Crystal, Symmetry, Method, Result, lab value
rhombohedral Sc12NbC7, #148, r²SCAN, energy above hull (E_hull) 29 meV per atom; cohesive energy 5.99 eV/atom; electronic DOS g(EF) 0.52 per eV per atom; unrenormalized Sommerfeld coefficient γ0 24.4 mJ/(mol K²); crystal density 3.60 g cm⁻³, -
monoclinic Sc6PS2, #12, r²SCAN, energy above hull (E_hull) 73 meV per atom; cohesive energy 4.99 eV/atom; electronic DOS g(EF) 0.57 per eV per atom; unrenormalized Sommerfeld coefficient γ0 12.15 mJ/(mol K²); crystal density 3.18 g cm⁻³, -
monoclinic VMoSi4, #12, r²SCAN, energy above hull (E_hull) 38 meV per atom; cohesive energy 5.26 eV/atom; electronic DOS g(EF) 0.34 per eV per atom; unrenormalized Sommerfeld coefficient γ0 4.74 mJ/(mol K²); crystal density 5.53 g cm⁻³, -
monoclinic SnTa2Te4, #14, r2SCAN+rVV10, energy above hull (E_hull) 0.0 meV per atom; cohesive energy 4.69 eV/atom; electronic DOS g(EF) 0.03 per eV per atom; unrenormalized Sommerfeld coefficient γ0 0.49 mJ/(mol K²); crystal density 8.40 g cm⁻³; formation enthalpy with spin-orbit coupling -0.373 eV/atom, -
tetragonal Ca2InBiN, #123, r²SCAN, energy above hull (E_hull) 90 meV per atom; cohesive energy 3.50 eV/atom; electronic DOS g(EF) 0.16 per eV per atom; unrenormalized Sommerfeld coefficient γ0 1.90 mJ/(mol K²); crystal density 6.09 g cm⁻³; formation enthalpy with spin-orbit coupling -0.758 eV/atom, -
Ca8RhAg2, C2/m, r²SCAN, energy above hull (E_hull) 57 meV per atom; cohesive energy 2.72 eV/atom; electronic DOS g(EF) 0.76 per eV per atom; unrenormalized Sommerfeld coefficient γ0 19.6 mJ/(mol K²); crystal density 2.86 g cm⁻³, -
monoclinic SrMg3Sn2, #12, r²SCAN, energy above hull (E_hull) 35 meV per atom; cohesive energy 2.67 eV/atom; electronic DOS g(EF) 0.26 per eV per atom; unrenormalized Sommerfeld coefficient γ0 3.72 mJ/(mol K²); crystal density 4.06 g cm⁻³; formation enthalpy with spin-orbit coupling -0.431 eV/atom, -
orthorhombic Ba2Pt3, #64, r²SCAN, energy above hull (E_hull) 0.0 meV per atom; cohesive energy 5.13 eV/atom; electronic DOS g(EF) 0.26 per eV per atom; unrenormalized Sommerfeld coefficient γ0 3.10 mJ/(mol K²); crystal density 11.31 g cm⁻³; formation enthalpy with spin-orbit coupling -0.858 eV/atom, -
cubic HfTiRuRh, #216, r²SCAN, energy above hull (E_hull) 97 meV per atom; cohesive energy 6.49 eV/atom; electronic DOS g(EF) 0.85 per eV per atom; unrenormalized Sommerfeld coefficient γ0 8.00 mJ/(mol K²); crystal density 11.29 g cm⁻³; formation enthalpy with spin-orbit coupling -0.800 eV/atom, -
CrRu5Si4, P4/mmm, r²SCAN, energy above hull (E_hull) 58 meV per atom; cohesive energy 5.91 eV/atom; electronic DOS g(EF) 0.29 per eV per atom; unrenormalized Sommerfeld coefficient γ0 6.9 mJ/(mol K²); crystal density 8.84 g cm⁻³, -
cubic VAl12, #204, r²SCAN, energy above hull (E_hull) 35 meV per atom; cohesive energy 3.74 eV/atom; electronic DOS g(EF) 0.43 per eV per atom; unrenormalized Sommerfeld coefficient γ0 13.3 mJ/(mol K²); crystal density 2.92 g cm⁻³, -
Hf3ZrP4, P3m1, r²SCAN, energy above hull (E_hull) 0.0 meV per atom; cohesive energy 6.26 eV/atom; electronic DOS g(EF) 0.28 per eV per atom; unrenormalized Sommerfeld coefficient γ0 5.20 mJ/(mol K²); crystal density 8.58 g cm⁻³; formation enthalpy with spin-orbit coupling -1.467 eV/atom, -
tetragonal Y3Ga2Ge3, #108, r²SCAN, energy above hull (E_hull) 3 meV per atom; cohesive energy 4.51 eV/atom; electronic DOS g(EF) 0.41 per eV per atom; unrenormalized Sommerfeld coefficient γ0 7.76 mJ/(mol K²); crystal density 6.13 g cm⁻³, -
hexagonal TiCo6Ge6, #191, r²SCAN, energy above hull (E_hull) 76 meV per atom; cohesive energy 4.48 eV/atom; electronic DOS g(EF) 0.40 per eV per atom; unrenormalized Sommerfeld coefficient γ0 12.2 mJ/(mol K²); crystal density 8.50 g cm⁻³, -
tetragonal La2Pt4Al3Sn, #115, r²SCAN, energy above hull (E_hull) 25 meV per atom; cohesive energy 5.61 eV/atom; electronic DOS g(EF) 0.52 per eV per atom; unrenormalized Sommerfeld coefficient γ0 12.3 mJ/(mol K²); crystal density 10.3 g cm⁻³; formation enthalpy with spin-orbit coupling -1.129 eV/atom, -
tetragonal Y5MgZn4, #123, r²SCAN, energy above hull (E_hull) 0.0 meV per atom; cohesive energy 3.15 eV/atom; electronic DOS g(EF) 0.97 per eV per atom; unrenormalized Sommerfeld coefficient γ0 22.8 mJ/(mol K²); crystal density 5.13 g cm⁻³, -
tetragonal Ti5FeIr4, #123, r²SCAN, energy above hull (E_hull) 38 meV per atom; cohesive energy 6.46 eV/atom; electronic DOS g(EF) 0.77 per eV per atom; unrenormalized Sommerfeld coefficient γ0 18.0 mJ/(mol K²); crystal density 12.15 g cm⁻³; formation enthalpy with spin-orbit coupling -0.799 eV/atom, -
Au5Zn5Al, P-1, r²SCAN, energy above hull (E_hull) 75 meV per atom; cohesive energy 2.75 eV/atom; electronic DOS g(EF) 0.23 per eV per atom; unrenormalized Sommerfeld coefficient γ0 6.1 mJ/(mol K²); crystal density 12.34 g cm⁻³; formation enthalpy with spin-orbit coupling -0.206 eV/atom, -
Hf3Co, Cmcm, r²SCAN, energy above hull (E_hull) 49 meV per atom; cohesive energy 6.11 eV/atom; electronic DOS g(EF) 0.97 per eV per atom; unrenormalized Sommerfeld coefficient γ0 9.12 mJ/(mol K²); crystal density 12.87 g cm⁻³; formation enthalpy with spin-orbit coupling -0.164 eV/atom, -
Y3Ag3SnSe8, R-3m, r2SCAN+rVV10, energy above hull (E_hull) 52 meV per atom; cohesive energy 4.36 eV/atom; electronic DOS g(EF) 0.05 per eV per atom; unrenormalized Sommerfeld coefficient γ0 1.6 mJ/(mol K²); crystal density 5.94 g cm⁻³; formation enthalpy with spin-orbit coupling -1.178 eV/atom, -
tetragonal Lu4CoB13, #128, r²SCAN, energy above hull (E_hull) 100 meV per atom; cohesive energy 6.25 eV/atom; electronic DOS g(EF) 0.23 per eV per atom; unrenormalized Sommerfeld coefficient γ0 9.5 mJ/(mol K²); crystal density 8.59 g cm⁻³, -
tetragonal CoRu3Ir12, #123, r²SCAN, energy above hull (E_hull) 10 meV per atom; cohesive energy 6.85 eV/atom; electronic DOS g(EF) 0.80 per eV per atom; unrenormalized Sommerfeld coefficient γ0 30.2 mJ/(mol K²); crystal density 19.92 g cm⁻³; formation enthalpy with spin-orbit coupling -0.035 eV/atom, -
monoclinic Ba12Sb5P2, #12, r2SCAN+rVV10, energy above hull (E_hull) 101 meV per atom; cohesive energy 3.65 eV/atom; electronic DOS g(EF) 0.17 per eV per atom; unrenormalized Sommerfeld coefficient γ0 7.8 mJ/(mol K²); crystal density 4.26 g cm⁻³; formation enthalpy with spin-orbit coupling -1.136 eV/atom, -
trigonal Ti3N2, #164, r²SCAN, energy above hull (E_hull) 86 meV per atom; cohesive energy 6.32 eV/atom; electronic DOS g(EF) 0.67 per eV per atom; unrenormalized Sommerfeld coefficient γ0 7.85 mJ/(mol K²); crystal density 5.06 g cm⁻³, -
monoclinic Ba2Pr2Co4O11, #10, r2SCAN+U, energy above hull (E_hull) 15 meV per atom; electronic DOS g(EF) 0.11 per eV per atom; unrenormalized Sommerfeld coefficient γ0 4.8 mJ/(mol K²); crystal density 6.70 g cm⁻³; μ_net without 4f moments 0.00 μB per formula unit, -
orthorhombic InCr2V2Te8, #44, r2SCAN+rVV10, energy above hull (E_hull) 39 meV per atom; cohesive energy 3.54 eV/atom; electronic DOS g(EF) 0.18 per eV per atom; unrenormalized Sommerfeld coefficient γ0 5.6 mJ/(mol K²); crystal density 6.17 g cm⁻³; formation enthalpy with spin-orbit coupling -0.459 eV/atom, -
tetragonal Ti8NiAg3, #123, r²SCAN, energy above hull (E_hull) 0.0 meV per atom; cohesive energy 4.33 eV/atom; electronic DOS g(EF) 0.55 per eV per atom; unrenormalized Sommerfeld coefficient γ0 15.6 mJ/(mol K²); crystal density 6.44 g cm⁻³, -
monoclinic Tl3MnAl2Te6, #12, r2SCAN+rVV10, energy above hull (E_hull) 81 meV per atom; cohesive energy 3.18 eV/atom; electronic DOS g(EF) 0.30 per eV per atom; unrenormalized Sommerfeld coefficient γ0 8.5 mJ/(mol K²); crystal density 7.16 g cm⁻³; formation enthalpy with spin-orbit coupling -0.403 eV/atom, -
tetragonal Y2Rh3IrGe4, #115, r²SCAN, energy above hull (E_hull) 1 meV per atom; cohesive energy 5.65 eV/atom; electronic DOS g(EF) 0.45 per eV per atom; unrenormalized Sommerfeld coefficient γ0 10.5 mJ/(mol K²); crystal density 9.23 g cm⁻³; formation enthalpy with spin-orbit coupling -0.923 eV/atom, -
V2ZnC, P63/mmc, r²SCAN, energy above hull (E_hull) 6 meV per atom; cohesive energy 5.04 eV/atom; electronic DOS g(EF) 0.42 per eV per atom; unrenormalized Sommerfeld coefficient γ0 3.96 mJ/(mol K²); crystal density 6.31 g cm⁻³, -
hexagonal Yb3Si5, #189, r²SCAN, energy above hull (E_hull) 10 meV per atom; cohesive energy 4.27 eV/atom; electronic DOS g(EF) 0.86 per eV per atom; unrenormalized Sommerfeld coefficient γ0 16.16 mJ/(mol K²); crystal density 6.93 g cm⁻³; formation enthalpy with spin-orbit coupling -0.617 eV/atom, "formation enthalpy = -330 kJ/mol, or -0.428 eV/atom (298 K, Knudsen effusion mass spectrometry and weight loss)"
hexagonal CaLaPd4In2, #187, r²SCAN, energy above hull (E_hull) 14 meV per atom; cohesive energy 4.19 eV/atom; electronic DOS g(EF) 0.51 per eV per atom; unrenormalized Sommerfeld coefficient γ0 9.60 mJ/(mol K²); crystal density 8.10 g cm⁻³, -